{"compound": "Nd3Zn3Ge4", "space_group": "I-43d, cubic", "method": "r2SCAN+rVV10", "calculated density [g/cm^3]": 7.23, "signed distance to the hull of all other phases (positive above) [meV atom⁻¹]": 155, "N(E_F) [per eV per atom]": 0.35}
{"compound": "Au in Cu at 600 °C and −0.8 GPa", "method": "PBEsol barriers and modes in the five-frequency model", "remark": "positive pressure is hydrostatic tension", "decimal logarithm of the solute diffusion coefficient in square centimetres per second": -13.89}
{"compound": "BiScO3", "space_group": "R3m, rhombohedral", "method": "r2SCAN, for one domain at 0 K", "magnitude of the longitudinal piezoelectric coefficient d_33 along c [pC/N]": 6.3}
{"compound": "Co2Ir7C", "space_group": "P-3m1, trigonal", "method": "r2SCAN", "calculated density [g/cm^3]": 19.46, "signed distance to the hull of all other phases (positive above) [meV atom⁻¹]": 119, "energy of cohesion [eV per atom]": 6.57, "N(E_F) [per eV per atom]": 0.85}
{"compound": "K6Ni5Mn6O23", "space_group": "P1, triclinic", "method": "r2SCAN+U", "calculated band gap [eV]": 0.2}
{"compound": "TiH3", "space_group": "P63/mmc, hexagonal", "method": "r2SCAN", "calculated density [g/cm^3]": 3.53, "signed distance to the hull of all other phases (positive above) [meV atom⁻¹]": 83, "energy of cohesion [eV per atom]": 3.24, "N(E_F) [per eV per atom]": 0.43}
{"compound": "Li3AgO2", "space_group": "Iba2, orthorhombic", "method": "r2SCAN", "calculated density [g/cm^3]": 4.22, "signed distance to the hull of all other phases (positive above) [meV atom⁻¹]": 62, "energy of cohesion [eV per atom]": 3.70}
{"compound": "CrMo3", "space_group": "Fm-3m, cubic", "method": "PET-OMAD-S (machine-learned potential)", "isotropic aggregate V_S [km s⁻¹]": 2.993, "Θ_D (elastic) [K]": 411.9}
{"compound": "LiF", "method": "PET-OMAD-S (machine-learned potential)", "longitudinal sound velocity v_l (polycrystalline) [km s⁻¹]": 7.728, "isotropic aggregate V_S [km s⁻¹]": 4.574, "Θ_D (elastic) [K]": 753.8, "measured": "longitudinal speed of sound = 7.2 km/s (298 K), transverse speed of sound = 4.29 km/s (298 K), Debye temperature = 737 K (calorimetric, limit T to 0 K)"}
{"compound": "wurtzite SiGe", "space_group": "P63mc, hexagonal", "method": "GFN1-xTB (tight binding)", "calculated minimum vertical band gap [eV]": 1.044}
{"compound": "PdPtZn2", "space_group": "P4/mmm, tetragonal", "method": "PBEsol", "calculated band gap [eV]": 0.0}
{"compound": "LiBO2", "space_group": "I-42d, tetragonal", "method": "r2SCAN0", "ΔE_f [eV per atom]": -2.6, "measured": "LiBO2 (P21/c): formation enthalpy = -246.7 kcal/mol (298 K)"}
{"compound": "B1 YAs", "method": "PBE", "remark": "without LO-TO splitting", "top zone-centre optical mode [cm^-1]": 177}
{"compound": "chalcopyrite CdSnP2", "space_group": "I-42d, tetragonal", "system": "gap: HSE06, wavelength: 589, thickness: 500", "method": "r2SCAN", "calculated Kane energy at the minimum direct band gap [eV]": 3.85}
{"compound": "Be2C", "space_group": "Fm-3m", "system": "+1.5% uniaxial strain along [110]", "method": "GW (G₀W₀@PBE)", "calculated band gap [eV]": 1.8}
{"compound": "Ba2MgTeO6", "space_group": "Fm-3m", "method": "r2SCAN", "calculated density [g/cm^3]": 6.44, "energy of cohesion [eV per atom]": 5.03}
{"compound": "Cs2NaCl", "space_group": "I41/amd", "method": "r2SCAN+rVV10", "calculated density [g/cm^3]": 2.30, "energy of cohesion [eV per atom]": 1.99}
{"compound": "InGaN2", "space_group": "R3m, rhombohedral", "system": "+1.2% [0001] uniaxial strain", "method": "PBEsol", "wavenumber of the lowest-lying optical phonon at the Brillouin zone centre (negative if imaginary) [cm^-1]": 103.2, "isotropic average of the lattice thermal conductivity tensor at 300 K [W/(m·K)]": 69.76, "κ_L perpendicular to c at 300 K [W/(m·K)]": 75.14, "c-axis lattice thermal conductivity at 300 K [W/(m·K)]": 59.00, "κ_l,avg (300 K, no isotope scattering) [W/(m·K)]": 73.66}
{"compound": "TiCrI6", "space_group": "R3, rhombohedral", "system": "2D sheet, 3L", "method": "PBE+D3(BJ)", "energy of cleavage [J m⁻²]": 0.3}
{"compound": "Ba2Fe2O5", "space_group": "I4/mmm, tetragonal", "method": "r2SCAN+rVV10", "calculated density [g/cm^3]": 6.02, "energy of cohesion [eV per atom]": 5.50}
{"compound": "SbI3", "space_group": "C2/m, monoclinic", "method": "r2SCAN+rVV10", "volume per atom [Å3/atom]": 41, "measured": "SbI3 (R-3): volume = 42.20 Å³/atom (diffraction)"}
{"compound": "CaZnF4", "space_group": "I41/a", "method": "r2SCAN", "calculated density [g/cm^3]": 3.97, "signed distance to the hull of all other phases (positive above) [meV atom⁻¹]": 13, "energy of cohesion [eV per atom]": 4.58}
{"compound": "Hf3CN2", "space_group": "C2/m", "method": "r2SCAN", "minimum first-shell distance around Hf [Å]": 2.246, "longest Hf–X distance (X = first-shell neighbor) [Å]": 2.304}
{"compound": "InGa3Al2N6", "space_group": "Cm, monoclinic", "system": "-1% [100] uniaxial strain", "method": "PBEsol", "volume per atom [Å3/atom]": 12}
{"compound": "BiCuSeBr2", "space_group": "Pnma", "method": "HSE06+D3", "calculated band gap [eV]": 1.3}
{"compound": "α-Li3AlH6", "method": "PBE", "calculated density [g/cm^3]": 1.02, "signed distance to the hull of all other phases (positive above) [meV atom⁻¹]": -23, "energy of cohesion [eV per atom]": 2.46, "measured": "density = 1.02 g/cm³"}
{"compound": "LaAgGa", "space_group": "I41md, tetragonal", "method": "r2SCAN", "calculated density [g/cm^3]": 6.99, "signed distance to the hull of all other phases (positive above) [meV atom⁻¹]": 84, "energy of cohesion [eV per atom]": 3.69, "N(E_F) [per eV per atom]": 0.74}
{"compound": "rutile SnO2", "space_group": "P42/mnm, tetragonal", "system": "ε_biax = +1.5% in the (001) plane", "method": "PBEsol", "out-of-plane strain ε_⊥ for the (001) orientation [%]": -0.998}
{"compound": "ZrNi7Si8", "space_group": "Amm2, orthorhombic", "system": "at the lattice parameters of ZrTi7Si8", "method": "PBE", "calculated band gap [eV]": 0.0}
{"compound": "NbRuSb", "space_group": "F-43m, cubic", "system": "element: Sb", "method": "PBEsol, harmonic", "PBEsol frequency of the lowest zone-center optical mode (imaginary given as negative) [cm^-1]": 189, "highest Γ-point phonon frequency without LO-TO splitting (PBEsol) [cm^-1]": 233, "lowest cell-doubling zone-boundary phonon frequency from PBEsol (imaginary frequencies given as negative) [cm^-1]": 106, "most negative phonon frequency (PBEsol, 0 if no imaginary modes) [cm^-1]": 0, "ω_max (PBEsol phonons) [cm^-1]": 294, "mean vibrational frequency calculated with the PBEsol functional [cm^-1]": 182}
{"compound": "Cu3Al", "space_group": "Pmmn", "method": "PBE", "unit cell dimension a [Å]": 4.241, "cell parameter along the b axis [Å]": 5.204, "c [Å]": 4.543, "calculated density [g/cm^3]": 7.208, "average nearest-neighbor distance [Å]": 2.595, "shortest nearest-neighbor distance [Å]": 2.591}
{"compound": "RbAuCl3", "space_group": "I4/mmm, tetragonal", "method": "r2SCAN+D3", "ΔE_f [eV per atom]": -1.3}